Simulation summary

- tetragonal CoYC (space group P4/mmm): r2SCAN atomic volume 15.3 Å³/atom
- monoclinic Fe$_2$Tl$_3$Se$_4$ (space group C2/m): r2SCAN+rVV10 atomic volume 26.9 Å³/atom
- tetragonal Sn$_3$U (space group P4/mmm): HSE06 atomic volume 25.7 Å³/atom [experiment: Sn3U (Pm-3m): volume 24.49 Å³/atom (diffraction)]
- La2Co2Si3Ge3 (space group Pmm2), 1 + 1 superlattice: r2SCAN atomic volume 17.6 Å³/atom
- rhombohedral ordered Sn$_{0.25}$Si$_{0.25}$Ge$_{0.5}$ (space group R3m), (0001) in-plane biaxial strain of -3%: AM05 atomic volume 24.2 Å³/atom
- monoclinic YSr$_2$SbO$_6$ (space group C2/m): HSE06 atomic volume 14.0 Å³/atom
- In3Ga8Sn (space group R3m): r2SCAN atomic volume 21.2 Å³/atom
- Ta$_2$V$_{0.5}$Ni$_{0.5}$O$_6$ (space group P4$_2$/mnm), chemically disordered alloy: r2SCAN+U atomic volume 11.5 Å³/atom
- tetragonal CoLi$_4$H$_6$ (space group P4/mnc): r2SCAN atomic volume 8.3 Å³/atom
- tetragonal BiMgSc$_2$ (space group P4/mmm): r2SCAN atomic volume 23.8 Å³/atom
- orthorhombic CdLuRbSe3 (space group #63): r2SCAN+rVV10 atomic volume 28.6 Å³/atom
- orthorhombic Nb$_2$TiC$_3$ (space group Immm): r2SCAN atomic volume 10.9 Å³/atom
- triclinic Zn$_3$P$_2$O$_8$ (space group P$\bar{1}$): r2SCAN atomic volume 11.1 Å³/atom [experiment: Zn3P2O8 (C2/c): volume 12.80 Å³/atom (diffraction)]
- monoclinic V$_9$O$_{22}$ (space group P2$_1$/m): r2SCAN+U atomic volume 12.3 Å³/atom
- Cd4SSe3 (space group R3m), -1% biaxial strain in the (0001) plane: PBEsol atomic volume 26.9 Å³/atom
- monoclinic In$_2$HgTe$_2$Se$_2$ (space group P2): AM05 atomic volume 32.5 Å³/atom
- orthorhombic Ru$_4$Sc$_2$BCSi$_2$ (space group Amm2): vdW-DF3-opt2 atomic volume 13.2 Å³/atom
- orthorhombic WYN$_3$ (space group Cmcm): LDA atomic volume 13.1 Å³/atom
- cubic PoO$_2$ (space group Fm$\bar{3}$m): r2SCAN atomic volume 13.5 Å³/atom [experiment: volume 15.33 Å³/atom (diffraction)]
- Cr6C (space group Pmmm): r2SCAN atomic volume 11.9 Å³/atom
- rhombohedral CrCaF$_6$ (space group R$\bar{3}$): SevenNet-0 (machine-learned potential) atomic volume 17.3 Å³/atom [experiment: volume 14.54 Å³/atom (diffraction)]
- trigonal ordered Cd$_{0.5}$Hg$_{0.5}$S$_{0.5}$Se$_{0.5}$ (space group P3m1): Stillinger-Weber (force field) atomic volume 26.4 Å³/atom
- orthorhombic AlMg$_2$Zn$_3$Y$_3$La$_3$ (space group Imm2): HSE06 atomic volume 26.7 Å³/atom
- cubic ZnAgCr$_4$Te$_8$ (space group F$\bar{4}$3m): PET-OMat-S (machine-learned potential) atomic volume 27.0 Å³/atom
- tetragonal ordered In$_{0.5}$Al$_{0.5}$Si (space group P4/mmm): LDA atomic volume 17.9 Å³/atom
- orthorhombic ordered Ba$_{0.5}$Sr$_{0.5}$Si$_2$ (space group C222$_1$): PET-OMAD-S (machine-learned potential) atomic volume 23.8 Å³/atom
- alpha-GaLiO$_2$: r2SCAN atomic volume 8.8 Å³/atom [experiment: GaLiO2 (Pna21): volume 10.75 Å³/atom (diffraction)]
- monoclinic Ga$_2$AuAg$_3$La$_2$Mg$_2$ (space group C2): r2SCAN+SOC atomic volume 22.2 Å³/atom
- orthorhombic Ga$_2$BAs$_3$ (space group Cmc2$_1$): SevenNet-l3i5 (machine-learned potential) atomic volume 20.0 Å³/atom
- rhombohedral NaHSe (space group R3m): HSE03 atomic volume 19.7 Å³/atom
- tetragonal RhCaN (space group P4/mmm): PET-MAD-S 1.6 (machine-learned potential) atomic volume 16.1 Å³/atom
- monoclinic CaB$_3$N$_4$H (space group P2$_1$/c): r2SCAN atomic volume 10.5 Å³/atom